r2SCAN+rVV10 predicts that TlBi3Te2I6 [R-3m] has a shear modulus of 6 GPa and a Young's modulus of 15 GPa.
Measurements on KCu4Se3 (P4/mmm) find a shear modulus of 13 GPa (polycrystal, from ultrasonic sound velocities). r2SCAN predicts that KCu4Se3 [P4/mmm] has a shear modulus of 16 GPa and a Young's modulus of 44 GPa.
r2SCAN predicts that Ni6ZnGe [P-6m2] has a shear modulus of 78.5 GPa, a Young's modulus of 208 GPa, a Poisson ratio of 0.33, a density of 9.22 g/cm³, a hydrostatic bulk modulus of 201 GPa and a universal anisotropy index of 0.27.
r2SCAN gives Tm2CdPb3 [Cmmm] a shear modulus of 26 GPa and a Young's modulus of 68 GPa.
r2SCAN gives RbCuPdSe5 [P21/m] a shear modulus of 14 GPa and a Young's modulus of 35 GPa.
r2SCAN+rVV10 gives FeOTe [Pmma] a shear modulus of 49.5 GPa, a Young's modulus of 128 GPa, a Poisson ratio of 0.29, a density of 6.60 g/cm³, a hydrostatic bulk modulus of 84.7 GPa and a universal anisotropy index of 2.8.
r2SCAN predicts that YAu [Cmcm] has a shear modulus of 16 GPa and a Young's modulus of 47 GPa.
r2SCAN+U predicts that RbVOF3 [Pbam] has a shear modulus of 18.6 GPa, a Young's modulus of 47.5 GPa, a Poisson ratio of 0.28, a density of 3.61 g/cm³, a hydrostatic bulk modulus of 31.5 GPa and a universal anisotropy index of 2.0.
r2SCAN+rVV10 predicts that Ag2CdSnTe3S [P1] has a shear modulus of 13 GPa and a Young's modulus of 35 GPa.
PBEsol gives zinc blende manganese mononitride [F-43m] a shear modulus of 33 GPa and a Young's modulus of 95 GPa.
r2SCAN predicts that Cs2SnF4 [Cmcm] has a shear modulus of 7.7 GPa, a Young's modulus of 19.0 GPa, a Poisson ratio of 0.23, a density of 4.20 g/cm³, a hydrostatic bulk modulus of 11.4 GPa and a universal anisotropy index of 0.52.
r2SCAN+rVV10 predicts that Zn6Ga2Sb4Te5 [P21] has a shear modulus of 25 GPa and a Young's modulus of 65 GPa.